Computed values

HSE06 predicts that Cr(NH3)4ICl2 in C2/m has a theoretical least direct gap of 4.15 eV and a theoretical band gap with spin-orbit coupling of 3.90 eV. an optimally tuned hybrid with spin-orbit coupling gives rhombohedral Na3Sn2ClF6 in R-3c (on the r2SCAN structure) a theoretical least direct gap of 6.07 eV. HSE06 gives tetragonal RbK2IF8 in I-4m2 a theoretical least direct gap of 5.61 eV, a theoretical band gap with spin-orbit coupling of 4.93 eV and a theoretical least direct gap with spin-orbit coupling of 5.06 eV. G0W0 from HSE06 gives orthorhombic Cs2AgVS4 in Fddd (on the r2SCAN+rVV10 structure) a theoretical least direct gap of 3.21 eV. HSE06 predicts that hexagonal La3WO6Cl3 in P6_3/m has a theoretical least direct gap of 4.56 eV, a theoretical band gap with spin-orbit coupling of 4.54 eV and a theoretical least direct gap with spin-orbit coupling of 4.54 eV. Measurements on it find an optical gap of 3.84 eV (powder, diffuse reflectance). HSE06 gives orthorhombic Mn2(HPO3)F2 in Pnma a theoretical least direct gap of 5.92 eV. HSE06 predicts that monoclinic BiNb2SbO8 in P2_1 has a theoretical least direct gap of 4.05 eV and a theoretical band gap with spin-orbit coupling of 3.72 eV. HSE06 gives trigonal NaTlTeF6 in P-31c a theoretical least direct gap of 4.79 eV, a theoretical band gap with spin-orbit coupling of 4.50 eV and a theoretical least direct gap with spin-orbit coupling of 4.52 eV.